C6H9NO4S (P2_1/c), at 2 GPa; rVV10; cell volume per atom 8.9 Å³ per atom [observed: C6H9NO4S (P21/c) at ambient pressure: volume = 9.61 Å³/atom (163 K, diffraction)]
Al1 Cu1 Ir2 (P4mm); HISS; cell volume per atom 13.0 Å³ per atom
Al2 Ga1 N3 (P4/nmm), +1.2% biaxial strain in the (110) plane; r2SCAN; cell volume per atom 8.8 Å³ per atom
RhAlCl6 (C2); r2SCAN+D3(BJ); cell volume per atom 22.1 Å³ per atom
orthorhombic CaH2; LDA; cell volume per atom 10.9 Å³ per atom [observed: volume = 12.25 Å³/atom (150 K, diffraction)]
In1 Pd2 Ti2 (P4_2/mnm); r2SCAN; cell volume per atom 16.9 Å³ per atom
La2 Mg1 O6 Pt1 (R-3); r2SCAN; cell volume per atom 12.4 Å³ per atom
Ge4 Se1 Te3 (Pm), -1.6% uniaxial strain along [100]; r2SCAN+rVV10; cell volume per atom 26.1 Å³ per atom
S2 Sn1 Zn1 (R-3m); r2SCAN; cell volume per atom 20.2 Å³ per atom
Ba1 Hf2 O7 Zr1 (C2); HSE06; cell volume per atom 13.2 Å³ per atom
Ni3 Rh1 Se6 (R3); r2SCAN; cell volume per atom 17.9 Å³ per atom
V2 W1 (C2/m); HSE06; cell volume per atom 14.0 Å³ per atom
Y3Ni4Ge4 (Immm); HISS; cell volume per atom 16.5 Å³ per atom
Pt3InSn (R-3m); r2SCAN; cell volume per atom 19.3 Å³ per atom
B1 O1 Ti2 (Cmcm); r2SCAN; cell volume per atom 10.0 Å³ per atom
Ac1 Bi1 La1 N1 (P4/nmm); r2SCAN+rVV10; cell volume per atom 29.0 Å³ per atom
Al1 Sn1 Y2 (Amm2); r2SCAN; cell volume per atom 26.4 Å³ per atom
Cs4 N1 Na1 Pb1 S3 (P2_1/c); r2SCAN; cell volume per atom 36.6 Å³ per atom
Ir2 Mn1 Rh1 (P4/mmm); r2SCAN; cell volume per atom 13.8 Å³ per atom
Al1 Ga1 N1 Sb1 (R3m); r2SCAN; cell volume per atom 18.6 Å³ per atom
ScIn2Ga4AlAs8 (Pm); HSE06; cell volume per atom 25.0 Å³ per atom
Au2 Ba1 Sn1 (R-3m); PBEsol; cell volume per atom 26.9 Å³ per atom
Ge1 Ni2 Pt2 Si1 (P4mm); r2SCAN; cell volume per atom 13.1 Å³ per atom
O2 Pb2 Se2 Zr1 (I4/mmm), +2% uniaxial strain along [110]; PET-OMAD-S (machine-learned potential); cell volume per atom 20.2 Å³ per atom
FeIr2Al4 (I4/mmm); MACE-MPA-0 (machine-learned potential); cell volume per atom 14.6 Å³ per atom
Ca1 Rh1 Zn11 (C2/m); r2SCAN; cell volume per atom 15.4 Å³ per atom
Ga1 N6 P3 (Pna2_1); r2SCAN+rVV10; cell volume per atom 10.8 Å³ per atom
YScCr2B8 (Pmc21); r2SCAN; cell volume per atom 9.4 Å³ per atom
As1 Nb1 P1 W1 (Imm2); LDA; cell volume per atom 15.6 Å³ per atom
Al1 Cr1 V1 (I4mm); r2SCAN; cell volume per atom 14.0 Å³ per atom
Sb2 U1 (Pnma); r2SCAN; cell volume per atom 28.0 Å³ per atom [observed: Sb2 U1 (P4/nmm): volume = 26.59 Å³/atom (diffraction)]
Ir3 Pt1 Sn4 (P6_3/mmc); r2SCAN; cell volume per atom 19.6 Å³ per atom